Calculated properties

Crystal, Space group, Theory, Remark, Result, measured
rhombohedral Rb₃Re₂O₈, R3̄m, HSE06, -, maximum absolute local magnetic moment on Re (atomic-sphere integration) 0.18 μB, -
Sr3Ir2O7, I4/mmm, HSE06, -, maximum absolute local magnetic moment on Ir (atomic-sphere integration) 0.48 μB; maximum absolute local magnetic moment on O (atomic-sphere integration) 0.16 μB, Sr3Ir2O7 (Ccce): ordered moment 0.36 μB (for Ir)
rhombohedral LiPm₂FeO₆, R3̄, HSE06, 4f moments left out, maximum absolute local magnetic moment on Fe (atomic-sphere integration) 2.67 μB, -
KVP2O7, P21/c, HSE06, -, maximum absolute local magnetic moment on V (atomic-sphere integration) 1.53 μB, -
Na2Cu3O4, C2/m, HSE06, -, maximum absolute local magnetic moment on Cu (atomic-sphere integration) 0.68 μB; maximum absolute local magnetic moment on O (atomic-sphere integration) 0.23 μB, -
CsHgF4, C2/c, HSE06, -, maximum absolute local magnetic moment on Hg (atomic-sphere integration) 0.35 μB; maximum absolute local magnetic moment on F (atomic-sphere integration) 0.19 μB, -
triclinic Ni(UO₂)₂(AsO₄)₂·12H₂O, P1̄, HSE06, -, maximum absolute local magnetic moment on Ni (atomic-sphere integration) 1.75 μB, -
NiSe, R3m, HSE06, -, maximum absolute local magnetic moment on Ni (atomic-sphere integration) 1.07 μB, -
triclinic TlMoH₂Cl₈, P1̄, HSE06, -, maximum absolute local magnetic moment on Mo (atomic-sphere integration) 0.69 μB, -
triclinic Ag₅Br₅Cl₂, P1̄, HSE06, -, maximum absolute local magnetic moment on Ag (atomic-sphere integration) 0.30 μB; maximum absolute local magnetic moment on Br (atomic-sphere integration) 0.24 μB, -
monoclinic Mo₂P₄O₁₅, P2₁/c, HSE06, -, maximum absolute local magnetic moment on Mo (atomic-sphere integration) 0.41 μB, -
trigonal Ba₃ScZr₂O₉, P3̄m1, HSE06, -, maximum absolute local magnetic moment on O (atomic-sphere integration) 0.15 μB, -